Computed values

r2SCAN run on LiYSn in Pnma finished: volume = 23.2 Å³/atom
HSE06 run on La2Pt4AlSi3 in C222, neutral Al interstitial, 30-atom cell, from the pure elements (remark: doubtful: it includes the strain energy of another functional's geometry) finished: formation energy = 1.41 eV
HSE06 run on CrGeSbO6 in P42nm, (100) surface, ending in 3 O over CrGeSb, from the bulk band edges finished: surface ionization energy = 8.98 eV
r2SCAN run on L21 Ni2NbAl finished: highest phonon frequency = 329 cm-1, mean phonon frequency = 177 cm-1, Debye temperature of the mean phonon frequency = 339 K, widest phonon gap = 84 cm-1, zero point energy = 32.8 meV/atom, isochoric specific heat at 298 K = 0.391 J/(g K); vs measured: Debye temperature = 280 K (Heusler)
r2SCAN's bands fitted to HSE06's (with spin-orbit coupling) run on MgCdZn2Te4 in I-4, temperature: 300, bands: hse06, carriers: electrons, doping: 19 finished: band gap of the bands used, in HSE06 with spin-orbit coupling = 2.04 eV
r2SCAN run on Ni3Ga7 in Im-3m finished: rms displacement along one axis at 298 K (Ni) = 0.075 Å, rms displacement along one axis at 298 K (Ga) = 0.101 Å
HSE06 run on HfPdAs in P-62m finished: density of states within about 0.2 eV of the Fermi level = 0.516 states/eV per atom
r2SCAN run on Y2Ni4Ge3Si in P-4m2 finished: theoretical band gap = 0.00 eV
r2SCAN run on L12 TiZn3 in Pm-3m, (110) surface, half a plane of Zn termination above TiZn finished: moment within spheres of topmost atoms (Ti) = 1.17 μB
r2SCAN run on Pd5In2Bi in I4/mmm finished: electrons per atom (filled shells, Bi 6s) = 1.7, band centre from the Fermi level (filled shells, Bi 6s) = -11.08 eV, electrons per atom (filled shells, Bi 6p) = 3.0, band centre from the Fermi level (filled shells, Bi 6p) = -3.98 eV
r2SCAN run on LaCu2Zn3 in P6/mmm finished: states at the Fermi level per eV per atom of its element (La 5d) = 1.11, states at the Fermi level per eV per atom of its element (La 4f) = 0.12, states at the Fermi level per eV per atom of its element (Cu 3d) = 0.094, states at the Fermi level per eV per atom of its element (Zn 3d) = 0.009
r2SCAN run on SrYMg6 in Amm2 finished: elastic constant (C11) = 76.1 GPa, elastic constant (C12) = 20.8 GPa, elastic constant (C13) = 14.2 GPa, elastic constant (C22) = 38.5 GPa, elastic constant (C23) = 38.2 GPa, elastic constant (C33) = 49.7 GPa
r2SCAN shifted to the HSE06 gap run on SmHP4O12 in P-1 (remark: 4f levels left out) finished: onset of direct absorption at 1 per μm = 8.47 eV, theoretical onset above band gap = 0.56 eV, onset of direct absorption at 10 per μm = 8.66 eV, direct absorption at 589 nm = 0.00 per μm, efficiency of an ideal solar cell 0.5 μm thick by direct absorption = 0.0 %
PBEsol run on Lu3Mg2N4 in R-3m finished: shear modulus = 108 GPa, Young's modulus = 262 GPa
r2SCAN+rVV10 run on CuAlGeTe4 in I-4 finished: energy above hull = 0.0 meV/atom, cohesive energy = 3.39 eV/atom, density = 5.49 g/cm³, formation energy with spin-orbit coupling = -0.245 eV/atom
r2SCAN run on La3GaO6 in Cmc21 finished: field gradient Vzz (Ga) = -3.79 ×10²¹ V/m², field gradient's asymmetry (Ga) = 0.66, quadrupole coupling size (Ga) = 15.7 MHz, highest NQR line (Ga) = 8.38 MHz
r2SCAN run on Na5SrTaP4 in Cc finished: r2SCAN gap without the coupling = 1.65 eV
r2SCAN run on LiSr2Be(B2O5)(BO3) in P21/c finished: vibrational free energy (50 K) = 101 meV/atom, vibrational free energy (100 K) = 99 meV/atom, vibrational free energy (200 K) = 92 meV/atom, vibrational free energy (298 K) = 78 meV/atom, vibrational free energy (600 K) = 7 meV/atom, vibrational free energy (1000 K) = -137 meV/atom
r2SCAN run on Sr3Nb5O15 in C2/m finished: root-mean-square Fermi velocity = 4.60 10⁵ m/s, plasma frequency along a = 2.56 eV, plasma frequency along b = 2.58 eV, plasma frequency along c = 2.56 eV
r2SCAN+rVV10 with HSE06 band edges run on Xe(111) [Fm-3m] covered by GdVO4(100) [I41/amd] (remark: 4f levels left out) finished: valence offset (film less substrate) = -0.505 eV, conduction offset (film less substrate) = -3.02 eV
r2SCAN+rVV10 with HSE06 band edges run on CsNaTe in P4/nmm, native tellurium interstitial (remark: further charges may be stable) finished: emission width at 300 K (hole capture at charge -2) = 0.44 eV
r2SCAN run on TaW2Mo3 in P4/mmm finished: mean Bader basin volume (Ta) = 15.1 Å³, mean Bader basin volume (W) = 16.7 Å³, mean Bader basin volume (Mo) = 15.9 Å³
r2SCAN shifted to the HSE06 gap run on Ba2HoO3Cl in P4/nmm finished: refractive index at long wavelengths = 1.87, electronic permittivity = 3.51, refractive index at 589 nm = 1.90, birefringence at long wavelengths = 0.033, birefringence at 589 nm = 0.035, Abbe number = 42
r2SCAN run on HfZrCo4B4 in P4/mmm finished: plasma frequency = 5.77 eV, rms Fermi velocity = 6.26 ×10⁵ m/s, resistivity times mean free path = 9.76 ×10⁻¹⁶ Ω m², lowest plasma frequency = 4.66 eV, highest plasma frequency = 7.52 eV, resistivity times mean free path along best axis = 6.58 ×10⁻¹⁶ Ω m²
r2SCAN+U run on kotoite-type nickel orthoborate finished: spin moment of Ni = 1.72 μB
HSE06 run on Ba2Bi2O5 in P21/c, nickel-on-bismuth substitution finished: transition level above valence band (+3/0) = 0.37 eV, transition level below conduction band (+3/0) = 2.64 eV, transition level above valence band (0/-1) = 0.96 eV, transition level below conduction band (0/-1) = 2.05 eV, transition level above valence band (-1/-2) = 2.75 eV, transition level below conduction band (-1/-2) = 0.26 eV
PBEsol run on Zr5RuSb2 in Pbcn, (010) surface finished: work function = 3.89 eV
r2SCAN+U run on Sr3Fe2O5 in Cmmm finished: hole mass (along a) = 0.71 m_e, hole mass (along b) = 3.5 m_e
PBEsol run on LiAgWO4 in I-4 finished: volume = 15.6 Å³/atom
r2SCAN run on AlB2-type uranium diboride finished: volume = 11.1 Å³/atom; vs measured: volume = 11.28 Å³/atom (diffraction)
r2SCAN run on BaTiIrO6 in P312 finished: elastic constant (C11) = 190 GPa, elastic constant (C12) = 97.8 GPa, elastic constant (C13) = 60.4 GPa, elastic constant (C33) = 113 GPa, elastic constant (C44) = 33.6 GPa, elastic constant (C15) = -16.9 GPa
r2SCAN+rVV10 run on CdAlSbSe in R3m, (01-18) surface finished: surface energy = 0.64 J/m2